Calculated properties

crystal	symmetry	case	functional	remark	result	measured
barium vanadium oxide (Ba3V2O8)	R-3m, no. 166	La dopant on a Ba site, 6c site (0, 0, 0.21)	r2SCAN with HSE06 band edges	further charges may be stable	donor level (+/0) above Ev 4.20 eV; donor level (+/0) below Ec 1.18 eV	-
UNCl	P4/nmm, no. 129	at 600 kelvin	r2SCAN	-	lattice thermal conductivity κL of an individual 100 nm crystallite along the a axis 3.8 W/mK; κL along b in a single 100 nm grain 3.8 W/mK; single-grain lattice thermal conductivity κl (c axis, 100 nm grain) 0.36 W/mK	-
AgGeSb2	Cc, no. 9	-	r2SCAN+rVV10	-	density 6.87 g/cm3; energy above the lowest-energy combination of other phases 55 meV per atom; cohesive energy 3.15 eV atom⁻¹; DOS at EF 0.18 per eV per atom	-
barium manganese aluminum fluoride (BaMnAlF7)	C2/c, no. 15	at 300 kelvin	r2SCAN+U	-	phonon frequency below which 50% of the heat is carried for a grain size of 100 nm 43 1/cm; phonon frequency below which 90% of the heat is carried for a grain size of 100 nm 371 1/cm	-
mercury zinc nickel fluoride (HgZnNiF6)	P-31c, no. 163	-	HSE06	-	calculated bandgap energy 3.62 eV	-
Ca3ZrSi2O9	P21/c	-	r2SCAN	-	bulk modulus B 114 GPa	-
BaTiO3/PbTixGe1−xO3 (x = 0.5), coherently strained to (001)-oriented BaTiO3	-	-	a dielectric-dependent hybrid + spin-orbit coupling	this method failed a lab check: barrier for electrons	conduction-band edge of PbTi0.5Ge0.5O3 above that of BaTiO3 0.826 eV	-
NaLiAs2S4	P1, no. 1	-	r2SCAN	-	splitting of the top two valence bands 0.22 eV	-
barium gold fluoride (BaAu2F8)	I422, no. 97	-	r2SCAN	-	root-mean-square displacement of Ba along one axis at 298 K 0.132 Å; root-mean-square displacement of Au along one axis at 298 K 0.134 Å; root-mean-square displacement of F along one axis at 298 K 0.186 Å	-
MgMn2V2O8	Amm2	at 600 K	r2SCAN+U	-	κL,a 1.8 W/mK; b-axis lattice thermal conductivity 2.0 W/mK; phonon thermal conductivity parallel to c 1.8 W/mK	-
cobalt phosphide (Co3P)	I-4, no. 82	at the lattice parameters of Mn3P	HSE06	-	calculated bandgap energy 0.00 eV	-
CoPt7	Fm-3m	-	HISS	-	V/N 14.8 Å^3/atom	-
Sc2TeSe2	Immm	(001) surface, ending in half a plane of Te over Sc	r2SCAN+rVV10	-	mean tensile surface stress (τ11 + τ22)/2 -0.3 N/m	-
CsAuSiH6	P1, no. 1	-	r2SCAN	-	formation energy relative to the convex hull 44 meV per atom; cohesive energy 2.65 eV atom⁻¹; density 3.92 g/cm3; formation energy per atom including spin-orbit coupling -0.114 eV atom⁻¹	-
ytterbium boride (YbB12)	Fm-3m, no. 225	-	r2SCAN	-	shear modulus G 205 GPa; Young's modulus of elasticity 467 GPa; Poisson's ratio 0.14; density 4.84 g/cm3; modulus of hydrostatic compression 215 GPa; AU 0.24	density 4.825 g/cm³ (X-ray density), bulk modulus 201.5 GPa (single crystal, 0 K, ultrasonic pulse-echo)
InSiS3(0001) surface	P-31m, no. 162	-	r2SCAN+rVV10	-	surface electron affinity χ from a semilocal functional 4.86 eV; surface semi-local DFT ionization potential (IP) 6.38 eV	-